Computed values

Formula & Space group & Case & Functional & Remark & Formation energy [eV per atom] & observed \\
\hline
tetragonal Hf$_4$SnGe & P4/mcc & - & r2SCAN & - & -0.52 & - \\
CePd3Ga8 & R-3m & - & r2SCAN & - & -0.58 & - \\
tetragonal AuHg$_2$GaTe$_4$ & I$\bar{4}$2m & - & PBEsol+D3(BJ) & doubtful: it includes the strain energy of another functional's geometry & -0.08 & - \\
Cu$_2$Zn$_{0.25}$Fe$_{0.75}$GeSe$_4$ & I$\bar{4}$2m & configurationally random alloy & r2SCAN & - & -0.35 & - \\
Y2Co3Al & R-3m & - & r2SCAN & - & -0.14 & - \\
cubic Ni$_2$CoPb & F$\bar{4}$3m & - & PBEsol & - & 0.28 & - \\
cubic La$_4$Se$_3$S & Pm$\bar{3}$m & - & r2SCAN-L & - & -2.20 & - \\
orthorhombic Cu$_2$ZnSnS$_2$Se$_2$ & Fmm2 & - & PET-MAD-S 1.6 (machine-learned potential) & - & -0.53 & - \\
cubic Na$_2$WO$_4$ & - & - & BEEF-vdW, with its ensemble's spread & - & -2.23 & formation enthalpy = -1545 kJ/mol (reaction calorimetry) \\
orthorhombic Te & Cmmm & - & r2SCAN+rVV10 & - & 0.12 & Te (amorphous): formation enthalpy = 2.7 kcal/mol (298 K, amorphous precipitate) \\
monoclinic CuHgF$_5$ & C2/m & - & SCAN+rVV10 & doubtful: it includes the strain energy of another functional's geometry & -1.61 & - \\
CeCo5P3 & Pnma & - & r2SCAN & - & -0.74 & - \\
Co4Ti3Fe & Im-3m & - & HSE06 & doubtful: it includes the strain energy of another functional's geometry & -0.47 & - \\
triclinic Tl$_2$TeO$_3$ & P$\bar{1}$ & - & r2SCAN & - & -0.98 & - \\
monoclinic CsK$_2$ZrCl$_8$ & P2/m & - & r2SCAN+rVV10 & - & -2.13 & - \\
tetragonal Zr$_4$AlSn & I422 & - & HSE06 & doubtful: it includes the strain energy of another functional's geometry & -0.48 & - \\
cubic ZrNbAl$_4$ & F$\bar{4}$3m & - & PET-MAD-S 1.6 (machine-learned potential) & - & -0.50 & - \\
Al2In2NP2As & Pm & - & HSE06 & doubtful: it includes the strain energy of another functional's geometry & -0.47 & - \\
orthorhombic Pd(IO$_3$)$_2$ & Pbca & - & HSE06, corrected for spin-orbit coupling & - & -0.19 & - \\
orthorhombic TaFeSi & Pnma & non-spin-polarized & r2SCAN & - & -0.48 & - \\
orthorhombic SrYPt$_2$ & Amm2 & - & LDA & doubtful: it includes the strain energy of another functional's geometry & -0.94 & - \\
monoclinic Ba$_2$Rh$_2$Sn & C2/c & - & r2SCAN & - & -0.50 & - \\
monoclinic GeSiN$_2$S & C2 & - & r2SCAN+rVV10 & - & -0.73 & - \\
tetragonal CaRhPtSi$_2$ & I$\bar{4}$m2 & - & r2SCAN & - & -1.01 & - \\
cubic TiTaNbIr & F$\bar{4}$3m & - & HSE06 & doubtful: it includes the strain energy of another functional's geometry & -0.57 & - \\
tetragonal TiVO$_4$ & I4$_1$md & - & LDA & doubtful: it includes the strain energy of another functional's geometry & -3.24 & - \\
hexagonal HfNb$_2$C$_3$ & P6$_3$/mmc & - & r2SCAN & - & -0.73 & - \\
rhombohedral Gd$_6$MoO$_{12}$ & R$\bar{3}$ & - & r2SCAN & - & -3.45 & - \\
hexagonal BaAl$_3$GaO$_7$ & P6$_3$ & - & PBEsol & - & -2.85 & - \\
orthorhombic TiRu$_3$B$_2$ & Amm2 & non-spin-polarized & r2SCAN & - & -0.46 & - \\
Sr2NbN3 & C2/c & no spin & r2SCAN & - & -1.29 & - \\
BeAg2SnTe4 & Ama2 & - & r2SCAN-L & doubtful: it includes the strain energy of another functional's geometry & -0.17 & - \\